Within r²SCAN+rVV10, Ca2ZnN2(001) (I4/mmm) on a Ge(100) (Fd-3m) substrate is found to have a work of separation of 0.843 J/m², a shortest distance across of 1.85 Å and an interface dipole of -2.52 eV. ZrCuGa5 [P4/mmm] was studied in r2SCAN meta-GGA, where its permittivity at 633 nm (ε1) equals -8.7 and its permittivity at 633 nm (ε2) equals 28. Within r²SCAN+U, Ba2NiReO6 [Fm-3m, no. 225] is found to have a log moment slope with log volume of 0.00 and a hydrostatic bulk modulus of 146 GPa. Within r2SCAN meta-GGA, Pd5AuSn2 [Cmmm, no. 65] is found to have a shear modulus of 46 GPa and a Young's modulus of 126 GPa. Within r2SCAN meta-GGA, Pd3Ag2Au3 [Immm, no. 71] is found to have a mean interband ε2 from 800 to 2500 nm of 34. Within BLYP, a thin (0001)-oriented layer of CoNi2 (approximately 12 Å thick, {111} in cubic notation) is found to have a net moment of 1.02 μB/atom. VTiNbS6 [Cm, no. 8] (-2.25% axial strain in the [010] direction) was studied in vdW-DF-cx, where its density of states within about 0.2 eV of the Fermi level equals 0.577 states/eV per atom, its spin polarisation near the Fermi level equals 8.13 % and its largest spin moment on one atom equals 0.904 μB. Within r²SCAN + spin-orbit coupling, hole-type charge carriers in beta-NaFeO2-type CdGeN2 is found to have a Seebeck coefficient at 600 K (doping 1e+18 per cm³) of 803 μV/K, a Seebeck coefficient at 600 K (doping 1e+19 per cm³) of 605 μV/K, a Seebeck coefficient at 600 K (doping 1e+20 per cm³) of 407 μV/K and a Seebeck coefficient at 600 K (doping 1e+21 per cm³) of 214 μV/K. Within r2SCAN meta-GGA, Nb2Mo4Si5 [Ibam, no. 72] is found to have a reflectance (450 nm) of 49 %, a reflectance (550 nm) of 51 %, a reflectance (633 nm) of 52 % and a reflectance (650 nm) of 52 %. AgPdAs2O7 [C2, no. 5] was studied in r²SCAN shifted to the HSE06 gap, where its refractive index at 589 nm (at 3° from c) equals 2.55, its refractive index at 589 nm (along b) equals 2.73 and its refractive index at 589 nm (nearly perpendicular to the bc plane) equals 3.11. PaOI2 [R3m] (at 300 K) was studied in r²SCAN+rVV10, where its median free path (heat carriers) equals 27 nm, its median speed (heat carriers) equals 1.9 km/s and its median lifetime (heat carriers) equals 14 ps. The (110) surface of fcc Y [Fm-3m] was studied in r2SCAN meta-GGA, where its work function equals 3.17 eV. In the lab, Y (P63/mmc) shows a work function of 3.1 eV (photoelectric measurement). B1 LaSe was studied in DFT (PBEsol), where its net moment equals 0.00 μB/atom. Within r2SCAN meta-GGA, TeO2 [P-1] is found to have an electron mass within layers of 0.78 m_e, an electron density of states mass of 1.9 m_e, an effective density of conduction states at 300 K of 6.4e+19 per cm³, a distance to the next conduction band of 0.11 eV, a hole mass of 3.3 m_e and a hole mass within layers of 2.7 m_e. Within r²SCAN+rVV10, MgMnTe4 [P21/c] is found to have a sizes of spin moments (with spin-orbit coupling, Mn) of 4.39 μB. Cu6AuSn [P-6m2, no. 187] was studied in r2SCAN meta-GGA, where its mean Bader basin volume (Cu) equals 11.9 Å³, its mean Bader basin volume (Au) equals 18.8 Å³ and its mean Bader basin volume (Sn) equals 17.5 Å³. Hf2SiO6 [C2/c, no. 15] was studied in r2SCAN meta-GGA, where its energy of formation equals -3.48 eV/atom. Within r2SCAN meta-GGA, La3NiSi3 [C2/m] is found to have a mean Bader charge (La) of 1.25 e, a mean Bader charge (Ni) of -0.78 e and a mean Bader charge (Si) of -0.99 e. Within r²SCAN with HSE06 band edges, a strontium-on-silver substitution (Sr(Ag)) in β-AgVO3 [Cm, no. 8] (2a site (0.3, 0, 0.91), in equilibrium with the host's decomposition products) (remark: further charges may be stable) is found to have a formation energy with Fermi level in mid gap of 0.80 eV. C16H15NO3 [P-1, no. 2] was studied in r²SCAN+rVV10 shifted to the HSE06 gap, where its refractive index at long wavelengths equals 1.80, its electronic permittivity equals 3.24, its refractive index at 589 nm equals 1.88, its birefringence at long wavelengths equals 0.406, its birefringence at 589 nm equals 0.539 and its Abbe number equals 10. Y3CoAl3Ge2 [P-62m, no. 189] was studied in r2SCAN meta-GGA, where its shear modulus equals 74.7 GPa, its Young's modulus equals 178 GPa, its Poisson ratio equals 0.19, its density equals 5.32 g/cm³, its hydrostatic bulk modulus equals 96.5 GPa and its universal anisotropy index equals 0.34. Within r²SCAN+rVV10 with HSE06 band edges, the LaCu2(10-10) (P6/mmm)/Zn2SnO4(010) (Imma) [spinel (110)] contact (remark: this method failed a lab check: a barrier's change between two metals on one substrate) is found to have an electron barrier of -0.18 eV and a hole barrier of 3.00 eV. C2/m Ni3Sn4(100) on P42/mnm TaO2(100) was studied in r²SCAN+rVV10, where its shortest distance across equals 1.89 Å. V2Rh [C2/m] was studied in r2SCAN meta-GGA, where its volume equals 13.6 Å³/atom. Ba3YIr2O9 [P-3m1] was studied in r2SCAN meta-GGA, where its bulk modulus equals 162 GPa. Within rVV10, Ti3TaSn2(10-10) [P-3m1, no. 164] (film 16.1 angstroms in thickness) is found to have a work function of 4.33 eV. Al2SbAs [P-4m2] (2 + 2 superlattice) was studied in r2SCAN meta-GGA, where its energy of formation equals -0.42 eV/atom. Ag2CdGeS4 [I-4, no. 82] (+2.25% biaxial strain in (001), no Poisson relaxation) was studied in HSE06 hybrid DFT, where its lowest optical phonon at the zone centre (negative if imaginary) equals 36.45 cm⁻¹. zircon-type TaBO4 was studied in r²SCAN+rVV10, where its net moment equals 0.00 μB/atom. PrTbYb2S6 [P21/m, no. 11] was studied in r²SCAN+rVV10, where its electrons per atom (filled shells, Pr 5d) equals 1.8, its electrons per atom (filled shells, Tb 5d) equals 1.8, its electrons per atom (filled shells, Yb 5d) equals 1.9, its electrons per atom (filled shells, Yb 4f) equals 13.3, its band centre from the Fermi level (filled shells, Yb 4f) equals -1.66 eV and its electrons per atom (filled shells, S 3p) equals 4.7. LuMnF5 [C2/c, no. 15] was studied in r²SCAN+U, where its net moment equals 0.00 μB/atom. FeV2Se4 [Cm] was studied in r2SCAN meta-GGA, where its elastic constant (C11) equals 123 GPa, its elastic constant (C12) equals 40.5 GPa, its elastic constant (C13) equals 36.8 GPa, its elastic constant (C22) equals 126 GPa, its elastic constant (C23) equals 39.2 GPa and its elastic constant (C33) equals 140 GPa.